We ran DFT-r2SCAN on Ta substituting for Nb (TaNb) in niobium(III) oxide (C2/c) (with 12.5% tantalum) and found that its unit-cell parameter a is 9.342 Å, its b-axis lattice constant is 5.235 Å, its lattice parameter c is 5.178 Å, its ⟨d⟩ from the doped site to its 6 NNs is 2.121 Å and its atomic volume change ΔΩ/Ω0 is -0.008 %. When RuNi5 (Pmmn) is calculated with DFT-r2SCAN, the unit-cell parameter a is 3.564 Å, the b-axis lattice constant is 7.529 Å, the lattice parameter c is 5.027 Å, the volumetric mass density is 9.713 g/cc, the mean NN distance is 2.477 Å and the minimum distance between any two atoms is 2.464 Å. When BiLa₂O₂ (I4/mmm) is calculated with DFT-r2SCAN, the unit-cell parameter a is 4.077 Å and the lattice parameter c is 14.25 Å. Experimentally, it has a = 4.084 Å (powder). We ran DFT-r2SCAN on Ru4PtGa5 (P4/mmm) and found that its unit-cell parameter a is 3.027 Å, its lattice parameter c is 14.95 Å, its volumetric mass density is 11.49 g/cc and its mean NN distance is 2.583 Å. We ran DFT-r2SCAN on ordered Mg₀.₂₅Hg₀.₇₅S₀.₆₂₅Se₀.₃₇₅ (P3m1) ((112̄0) biaxial strain, ε = -1.2%) and found that its unit-cell parameter a is 4.203 Å, its lattice parameter c is 27.11 Å, its volumetric mass density is 6.519 g/cc, its mean NN distance is 2.541 Å, its smallest first-neighbour distance of selenium is 2.552 Å and its longest center-to-vertex distance in the Se coordination polyhedron is 2.671 Å. When aluminum arsenide (P4₂/mnm) (-1.2% strain applied along the [110] axis) is calculated with DFT-r2SCAN, the unit-cell parameter a is 6.865 Å, the lattice parameter c is 4.044 Å, the volumetric mass density is 3.552 g/cc, the mean NN distance is 2.438 Å, the smallest first-neighbour distance of arsenic is 2.435 Å and the longest center-to-vertex distance in the As coordination polyhedron is 2.471 Å. In experiments on unstrained AlAs (F-43m), the density is 3.79 g/cm³ (298 K). We ran DFT-r2SCAN on lead sulfide (Pm3̄m) and found that its unit-cell parameter a is 3.637 Å, its volumetric mass density is 8.259 g/cc and its mean NN distance is 3.150 Å. Measurements on PbS (galena, Fm-3m) find a density of 7.597 g/cm³ (298 K). When Al₂CuNi (Cm) is calculated with DFT-PBEsol, the unit-cell parameter a is 8.815 Å, the b-axis lattice constant is 2.880 Å, the lattice parameter c is 4.134 Å, the volumetric mass density is 5.888 g/cc, the mean NN distance is 2.481 Å and the interaxial angle β in the conventional cell is 108.7 degrees. When MnAlSi (P4/nmm) is calculated with DFT-r2SCAN, the unit-cell parameter a is 3.781 Å, the lattice parameter c is 5.848 Å, the volumetric mass density is 4.370 g/cc, the mean NN distance is 2.457 Å and the avg. distance from Si to its 9 NNs is 2.557 Å. When LaY2Cu (P4/mmm) is calculated with DFT-r2SCAN, the unit-cell parameter a is 3.497 Å, the lattice parameter c is 9.209 Å, the volumetric mass density is 5.606 g/cc and the mean NN distance is 3.116 Å. When ordered SnSi₁.₅Ge₀.₅C₂ (R3m) (6 GPa) is calculated with DFT-r2SCAN, the unit-cell parameter a is 3.370 Å, the lattice parameter c is 42.53 Å, the volumetric mass density is 5.268 g/cc, the mean NN distance is 1.987 Å, the smallest first-neighbour distance of tin is 2.105 Å and the longest center-to-vertex distance in the Sn coordination polyhedron is 2.196 Å. We ran DFT-r2SCAN on Cu₃Ni₄ (I4/mmm) and found that its unit-cell parameter a is 2.482 Å, its lattice parameter c is 24.74 Å, its volumetric mass density is 9.271 g/cc, its mean NN distance is 2.448 Å and its minimum distance between any two atoms is 2.423 Å. We ran DFT-PBEsol on Ni5Cu7 (P3m1) (at 1.5 GPa) and found that its unit-cell parameter a is 2.477 Å, its lattice parameter c is 24.44 Å, its volumetric mass density is 9.441 g/cc, its mean NN distance is 2.462 Å, its smallest first-neighbour distance of nickel is 2.432 Å and its longest center-to-vertex distance in the Ni coordination polyhedron is 2.490 Å. We ran DFT-HSE06 on Cs₃SO₄H (P4̄3m) and found that its unit-cell parameter a is 6.013 Å, its volumetric mass density is 3.788 g/cc, its mean NN distance is 2.156 Å, its smallest first-neighbour distance of oxygen is 1.476 Å and its longest center-to-vertex distance in the O coordination polyhedron is 1.476 Å. We ran DFT-HSE06 on Rb2CuAgHfTe4 (C222) (at 2 GPa) and found that its unit-cell parameter a is 6.360 Å, its b-axis lattice constant is 14.49 Å, its lattice parameter c is 6.167 Å, its volumetric mass density is 6.027 g/cc, its mean NN distance is 2.891 Å and its smallest first-neighbour distance of tellurium is 2.632 Å. We ran vdW-DF-cx on cubic zinc telluride and found that its unit-cell parameter a is 6.096 Å. As measured, it has a = 6.1 Å (300 K). We ran DFT-PBEsol on Ni₂PdPtFe₄ (Cmmm) and found that its unit-cell parameter a is 5.196 Å, its b-axis lattice constant is 10.30 Å, its lattice parameter c is 3.611 Å, its volumetric mass density is 11.04 g/cc, its mean NN distance is 2.478 Å and its smallest first-neighbour distance of platinum is 2.576 Å. We ran HSE06+D3 on ordered InTe₀.₂₅Se₀.₂₅S₀.₅ (P1) (Cm chemical order, 50% hetero-pairs) and found that its unit-cell parameter a is 4.025 Å, its b-axis lattice constant is 6.950 Å, its lattice parameter c is 9.035 Å, its volumetric mass density is 4.976 g/cc and its mean NN distance is 2.578 Å. We ran optB88-vdW on U3Si (I4/mcm) and found that its unit-cell parameter a is 6.041 Å and its lattice parameter c is 8.596 Å. As measured, U3Si (I4/mcm) has a = 6.017, c = 8.679 Å (body-centered tetragonal, X-ray diffraction). We ran DFT-PBEsol on a (001)-oriented film of SnGaMn (approximately 12 Å thick) and found that its unit-cell parameter a is 4.075 Å, its mean NN distance is 2.633 Å and its separation of the outermost nuclei along the surface normal is 10.48 Å. We ran vdW-DF3-opt2 on KZn4(BO3)3 (P2/c) and found that its unit-cell parameter a is 6.880 Å, its b-axis lattice constant is 5.012 Å, its lattice parameter c is 12.466 Å and its lattice angle β is 92.35 degrees. When MgIn2Po4 (I-4) is calculated with DFT-r2SCAN, the unit-cell parameter a is 6.483 Å and the lattice parameter c is 12.93 Å. When CGeSi₃ (C2/m) is calculated with DFT-PBEsol, the unit-cell parameter a is 11.74 Å, the b-axis lattice constant is 3.521 Å, the lattice parameter c is 8.943 Å, the volumetric mass density is 3.459 g/cc, the mean NN distance is 2.048 Å and the interaxial angle β in the conventional cell is 118.7 degrees. When tetragonal Heusler SnFeRh₂ is calculated with PBE0, the unit-cell parameter a is 4.155 Å and the lattice parameter c is 6.904 Å. Measurements on it find a = 4.15, c = 6.91 Å. When CdLaMg₄ (P4/mmm) is calculated with DFT-r2SCAN, the unit-cell parameter a is 3.539 Å, the lattice parameter c is 11.81 Å, the volumetric mass density is 3.912 g/cc and the mean NN distance is 3.117 Å. We ran DFT-r2SCAN on Ti₅ZrC₆ (C2/m) and found that its unit-cell parameter a is 5.390 Å, its b-axis lattice constant is 9.335 Å and its lattice parameter c is 5.390 Å. We ran DFT-r2SCAN on MoV₂O₈ (C2/m) and found that its unit-cell parameter a is 19.19 Å, its b-axis lattice constant is 3.710 Å, its lattice parameter c is 3.857 Å, its volumetric mass density is 3.941 g/cc, its mean NN distance is 1.761 Å and its interaxial angle β in the conventional cell is 90.21 degrees. When cadmium selenide (R3m) (-1% strain applied along the [11̄00] axis) is calculated with DFT-HSE06, the unit-cell parameter a is 4.320 Å, the lattice parameter c is 53.29 Å, the volumetric mass density is 5.496 g/cc, the mean NN distance is 2.654 Å, the smallest first-neighbour distance of selenium is 2.653 Å and the longest center-to-vertex distance in the Se coordination polyhedron is 2.663 Å. Experiment gives unstrained CdSe (P63mc) a density of 5.74 g/cm³ (300 K). When lacunar spinel Mo₄GaS₈ (F4̄3m) is calculated with LAK, the unit-cell parameter a is 9.941 Å. When it is measured, a = 9.74 Å (diffraction). When skutterudite Fe₄CeP₁₂ is calculated with HSEsol, the unit-cell parameter a is 7.666 Å. Experiment gives Fe4CeP12 (Im-3) a = 7.792 Å (filled skutterudite, X-ray diffraction). When Cd₃SeTe₂ (I4/mmm) (3 GPa) is calculated with DFT-r2SCAN, the unit-cell parameter a is 4.146 Å, the lattice parameter c is 17.70 Å, the volumetric mass density is 7.329 g/cc, the mean NN distance is 2.860 Å and the mean Cd-site bond distance (CN = 6) is 2.939 Å. We ran DFT-PBEsol on Cu substituting for Os (CuOs) in OsPuB₄ (Cmmm) (1/4 substitution) (remark: not the ground state) and found that its unit-cell parameter a is 7.298 Å, its b-axis lattice constant is 9.351 Å, its lattice parameter c is 3.495 Å, its ⟨d⟩ from the doped site to its 10 NNs is 2.341 Å and its atomic volume change ΔΩ/Ω0 is -0.642 %.